First-principles data

Crystal & Space group & Case & Functional & Remark & Result & experiment \\
\hline
trigonal SrRu$_{2}$O$_{6}$ & P-31m & - & HSE06 & - & calculated smallest valence-to-conduction band separation at the same k-point 2.49 eV; crystal density 5.20 g/cm³ & band gap = 0.4 eV (single crystal, 10 K, Ru L3 RIXS) \\
tetragonal Sr$_{3}$GeO$_{5}$ & P4/ncc & - & r2SCAN & - & electric field gradient V$_{zz}$ at Ge -3.02 ×10²¹ V/m²; quadrupole asymmetry parameter for germanium 0.00; magnitude of the Ge quadrupole coupling constant 14.3 MHz; position of the highest-frequency peak in the germanium NQR spectrum 2.38 MHz & - \\
ScRh$_{3}$(110)/hexagonal BN(0001) & - & - & r²SCAN+rVV10 with HSE06 band edges & this method failed a lab check: a barrier's change between two metals on one substrate & electron barrier height 2.32 eV; hole barrier height 3.20 eV & - \\
tetragonal MgBeSi$_{2}$P$_{4}$ & I-4 & free carriers (electrons) & HSE06+SOC & - & (S²σ/τ)_max at T = 300 K 7.4 ×10¹⁰ W/(m K² s); (S²σ/τ)_max at T = 600 K 25 ×10¹⁰ W/(m K² s); (S²σ/τ)_max at T = 900 K 49 ×10¹⁰ W/(m K² s) & - \\